First-principles data

## ordered Sr₀.₂Ca₀.₈O in C2/m, #12
r2SCAN results
E_hull: 20 meV per atom
atomisation energy per atom: 5.58 eV atom⁻¹
theoretical density: 3.77 g/cm³

## Ba₃GeO₄ in Pmn2₁, #31
HSE06 results
theoretical minimum direct band gap: 3.59 eV
theoretical band-gap energy (incl. SOC): 3.58 eV

## NdAlH₆(11-20) surface in R-3m, #166, 6.3 Å thick
v2-sregTM results
surface IP: 5.45 eV

## Ba₂ScCmO₆ in Fm-3m, #225
r2SCAN results
reflectance at a wavelength of 450 nm: 14 %
reflectance at a wavelength of 550 nm: 10 %
reflectance at a wavelength of 650 nm: 10 %

## LaCuGa2 in Cmcm
r2SCAN results
interband part of Im ε(ω) at a photon energy of 3 eV: 16
interband part of Im ε(ω) at a photon energy of 5 eV: 9.0

## Pb₂MgSnSe₄ in P2/m, #10
SG4 results
lowest optical phonon frequency at Γ (imaginary shown as negative): 37.96 1/cm

## Fr2AgCl7 in I4/mmm
r2SCAN+rVV10 shifted to the HSE06 gap results
refractive index extrapolated to infinite wavelength: 2.31
ε_inf: 5.35
n at 589 nm: 3.06
optical anisotropy Δn in the long-wavelength limit: 0.095
Δn(589 nm): 0.965
direct optical absorption onset E_onset at 1 μm⁻¹: 1.79 eV

## Si–As–Se glass (17 at.% Si, 11 at.% As and 72 at.% Se)
r2SCAN+D3 results
remark: a learned potential made the glass
formation energy E_f: -0.206 eV atom⁻¹

## YGa in Cmcm, #63, ε = +2% along [100], all other strain components zero
HSE12s results
density of states within about 0.2 eV of the Fermi energy: 0.672 states/eV per atom
Fermi-surface average of vF: 3.263 10⁵ m/s
energy relative to the unstrained structure: 3.509 meV per atom
uniaxial stress (tension positive): 2.284 GPa

## BaMg5Ga2 in Immm, (100) surface, 11.2 Å film
HSE06 results
remark: doubtful: it includes the strain energy of another functional's geometry
surface energy: 0.81 J m⁻²

## Na(O₂)₄ in R-3m, #166
HSE06 results
theoretical energy gap for one spin direction: 3.88 eV

## CaAu4Al2 in I4/mmm
r2SCAN results
unscreened Drude plasma energy: 5.73 eV
minimum principal-axis bare plasma energy ħω_p,min: 5.13 eV
lowest volume plasmon energy Ep: 11.82 eV
−ε′/ε″ (633 nm): 0.71
solar energy absorption of an opaque layer: 31 %
luminous transmittance of a 10 nm thick film: 25 %

## CoMn₄O₈ in C2/m, #12, temperature: 300 K
r2SCAN+U results
3rd-order/2nd-order force ratio in percent for thermal displacements with classical statistics: 14
% of heat-carrying phonon scattering from 4ph processes: 4
Wigner coherence term as a percentage of total κL: 4

## Al₂Si₂O₇ in C2/c, #15, silicon-on-aluminum antisite defect
r2SCAN with HSE06 band edges results
ZPL position for hole capture by a center of charge 0: 6.25 eV
Franck-Condon shift dFC for capture of a hole by a center of charge 0: 2.46 eV
average phonon energy for hole capture in charge state 0: 75 meV
lower bound on the Huang–Rhys factor S for hole capture in charge state 0: 32.8
classical activation energy for non-radiative capture of a hole by the defect with charge 0: 1.46 eV
Eem (radiative h⁺ capture, initial charge 0): 3.79 eV

## Gd₂W₄O₁₅ in P2₁/c, #14
r2SCAN results
cv at 298 K: 0.303 J/(g K)

## high-pressure cubic PdF₂
r2SCAN results
cell volume per atom: 12.6 Å3/atom
experimental value: PdF2 (P42/mnm): volume = 13.87 Å³/atom (diffraction)

## Sc₅Ag in P4/mmm, #123
r2SCAN results
real part of the dielectric function at 633 nm: -0.93
Im(ε) at 633 nm: 14

## MgGe2O5 in P-1, electrons
r2SCAN + spin-orbit coupling results
absolute Seebeck coefficient S(T = 300 K) at doping level N = 1e+18 cm⁻³: -355 μV K⁻¹
absolute Seebeck coefficient S(T = 300 K) at doping level N = 1e+19 cm⁻³: -170 μV K⁻¹
absolute Seebeck coefficient S(T = 300 K) at doping level N = 1e+20 cm⁻³: -48 μV K⁻¹

## Sr₂IrN in P4/mmm, #123
r2SCAN+rVV10 results
remark: metallic, and in good metals electrons carry most of the heat
ratio of bulk to shear moduli (K/G): 2.16
P-wave velocity VP: 4.33 km s⁻¹
shear wave velocity: 2.32 km s⁻¹
average sound speed v_avg: 2.59 km s⁻¹
TD: 257 K
minimum lattice thermal conductivity κ_min: 0.56 W/(m·K)

## Mn₃IrGe in P2₁3, #198, isolated As solute atom
r2SCAN results
remark: it replaces Ge; with a chemical potential of -0.21 eV for the replaced atom
solution energy relative to the elemental solute: 0.06 eV

## ZrIrAs in P-62m, #189
OFR2 results
remark: doubtful: it includes the strain energy of another functional's geometry
formation energy from the elements: -0.88 eV atom⁻¹

## indium zinc oxide glass (In₀.₇₈Zn₀.₂₂O₁.₃₉)
r2SCAN+rVV10 results
remark: a learned potential made the glass
mass per unit volume: 6.70 g/cm³

## Cs3YIr2Te6 in C2/m
r2SCAN results
theoretical density: 6.69 g/cm³
energy relative to competing phases: 158 meV per atom
atomisation energy per atom: 3.69 eV atom⁻¹

## La₃SbAsO in P2₁/m, #11
r2SCAN+rVV10 results
partial DOS of O 2p states at EF per eV and O atom: 0.038

## P-4m2 Si₃Ge (112) [diamond structure (110)]/I-42d CuInS₂ (110) heterojunction
r2SCAN+rVV10 with dielectric-dependent hybrid r2SCAN band edges results
remark: not checked against measurements
valence band lineup (Si₃Ge measured from CuInS₂): 0.62 eV
conduction band lineup (Si₃Ge measured from CuInS₂): 0.26 eV

## CsKNpCl₆ in P-31c, #163
r2SCAN+rVV10 results
magnitude of the Np spin magnetic moment with spin-orbit coupling: 2.71 Bohr magnetons
net μ_spin (SOC): 2.87 μB per formula unit

## CaTe₂O₅ in P2₁/c, #14, tellurium interstitial
r2SCAN with HSE06 band edges results
(2-/-) thermodynamic transition level above the valence band edge: 3.11 eV
(2-/-) thermodynamic transition level below the conduction band edge: 1.61 eV

## Mg3Zn5S5Se3 in Pm, As substituting for Se (site 3 of 3), 1 in 6
HSE06 results
theoretical highest occupied to lowest unoccupied eigenvalue gap: 0.000 eV

## crystalline WAlC₂/a-HfO₂ stack, with 4.5 O/nm² at the interface
r2SCAN with HSE06 band edges results
remark: a learned potential made the glass; doubtful
p-type barrier height: 4.125 eV

## Ba₃YSn₂O₉ in P-3m1, #164
r2SCAN results
net μ_spin (SOC): 1.00 μB per formula unit

## ordered CaHf₀.₅Zr₀.₅N₂ in P2/m, #10, temperature: 600 K
r2SCAN results
lattice thermal conductivity κL in the a direction: 4.9 W/(m·K)
phonon thermal conductivity along b: 5.4 W/(m·K)
κL along c: 3.4 W/(m·K)

## Pb₂Se₃ in R-3c, #167, -0.5% isotropic strain within the (0001) plane
rev-vdW-DF2 results
density of states within about 0.2 eV of the Fermi energy: 0.945 states/eV per atom
energy relative to the unstrained structure: 0.261 meV per atom
average in-plane stress (tensile positive): -0.202 GPa